Calculated properties

Q: What does VASP (PBEsol) give for MoSe2 grown at 1100 °C (anion share 0.85) with Nb at a doping level of 10^17.6 cm⁻³?
A: The log10 of the p-type carrier density in 1/cm³ is 17.42, the acceptor level measured from the valence-band edge is 0.0840 eV, the log10 concentration at the solubility limit (at./cm³) is 21.09 and the chemical potential excess over saturation is -1.48 eV.

Q: What does GW (G₀W₀@r2SCAN) give for SrLiP (P4/nmm) (start: r²SCAN)?
A: The calculated band gap is 1.94 eV.

Task: estimate the PBEsol+D3(BJ) result for ordered Mg0.75Zn0.25O (Pm-3m) (-3% biaxial strain in the (001) plane) (remark: doubtful).
Answer: directional harmonic mean hole mass ⟨1/m_h*⟩⁻¹ 0.801 m_0

Q: What does DFT-r2SCAN give for MgLa2Si3O10 (P-1) (remark: without LO-TO splitting)?
A: The highest Γ-point phonon frequency is 965 cm⁻¹.

Q: What does DFT-HSE06 give for Cs5GeP3 (P-62m)?
A: The calculated min. direct gap is 0.84 eV.

Task: estimate the DFT-PBE result for CsCl-type AuY.
Answer: electronic density of states near the Fermi level (within about 0.2 eV) 0.589 states/eV per atom and avg. Fermi velocity v_F 6.124 10⁵ m/s

Q: What does PET-OMAD-S (machine-learned potential) give for zinc-blende AlAs (F-43m) (-0.8% uniaxial strain along [001]) (remark: without LO-TO splitting)?
A: The highest Γ-point phonon frequency is 352 cm⁻¹.
In the lab, unstrained AlAs (zinc blende, F-43m) shows a highest zone-centre phonon of 363 cm⁻¹ (Raman).

Q: What does DFT-r2SCAN give for BaRh3Ge2 (Imma)?
A: The total magnetic moment per atom is 0.00 μ_B/atom.

Q: What does DFT-r2SCAN give for MnFeCo2Pt2Ni2 (Pmmm) (1 + 1 superlattice)?
A: The total magnetic moment per atom is 1.57 μ_B/atom.

Task: estimate the r2SCAN+SOC result for Sn3As4 (P-43m).
Answer: calculated band gap 0.76 eV

Q: What does MS2 give for AlB2N3 (I-4m2) (+1.6% biaxial strain in the (001) plane)?
A: The electron effective mass is 0.38 m_0.

Task: estimate the DFT-r2SCAN result for cesium hexafluorozirconate (P6_3mc).
Answer: centroid of the occupied Cs p-projected density of states -3.86 eV

Task: estimate the DFT-r2SCAN result for Cd2Ca (Imma).
Answer: V/N 26.0 Å³ per atom

Task: estimate the DFT-PBEsol result for zincblende gallium arsenide (-1.5% biaxial strain in the (001) plane).
Answer: VRH shear modulus G 43.45 GPa, E_VRH 109.3 GPa, energy relative to the unstrained structure 4.058 meV atom⁻¹, half-trace of the in-plane stress tensor (compression negative) -1.792 GPa and Poisson's ratio from the Hill-averaged bulk and shear moduli 0.258
Experimentally, unstrained GaAs (F-43m) has a shear modulus of 46.6 GPa, a Young's modulus of 117 GPa and a Poisson's ratio of 0.23.

Task: estimate the GFN1-xTB (tight binding) result for SnMo3S5Se3 (P3m1) (-3% uniaxial strain along [11-20], other dimensions held) (remark: doubtful: it relaxed to a cell whose proportions differ from the given one's by over 8%).
Answer: energy relative to the unstrained structure 8.365 meV atom⁻¹ and uniaxial stress σ (positive in tension) -5.130 GPa

Task: estimate the DFT-PBE result for beta-NaS (P63/mmc) (at 2 GPa).
Answer: ε_s 7.4

Q: What does PBE+D3(BJ) give for a sheet of W2MoReS8 (Pm) (1 layer)?
A: The cleavage energy E_cl is 0.59 J/m^2.

Task: estimate the DFT-r2SCAN result for CuBaSi2P3 (P2_1/m).
Answer: density ρ 3.80 g cm⁻³, energy above the convex hull of competing phases 9 meV atom⁻¹ and E_coh 4.22 eV atom⁻¹

Task: estimate the DFT-PBE result for AlTi2ScGe (P4/nmm).
Answer: density ρ 4.50 g cm⁻³, energy above the convex hull of competing phases 5 meV atom⁻¹, E_coh 4.96 eV atom⁻¹ and N(E_F) 0.94 per eV per atom

Task: estimate the r2SCAN+U+rVV10 result for MnBrF (Pmn21).
Answer: V/N 18.3 Å³ per atom

Q: What does DFT (LDA) give for Ru2CuAl (I-4m2)?
A: The V/N is 12.8 Å³ per atom.

Task: estimate the r2SCAN+U result for VMg4O5 (I4/m).
Answer: calculated band gap 2.55 eV

Q: What does DFT-PBEsol give for antifluorite sodium oxide?
A: The V/N is 14.1 Å³ per atom.
Measurements on Na2O (Fm-3m) find a volume of 14.25 Å³/atom (diffraction).

Task: estimate the DFT-r2SCAN result for In6Hg3Ir2Li (P6/mmm).
Answer: density ρ 9.94 g cm⁻³, energy above the convex hull of competing phases 166 meV atom⁻¹, E_coh 2.72 eV atom⁻¹ and N(E_F) 0.35 per eV per atom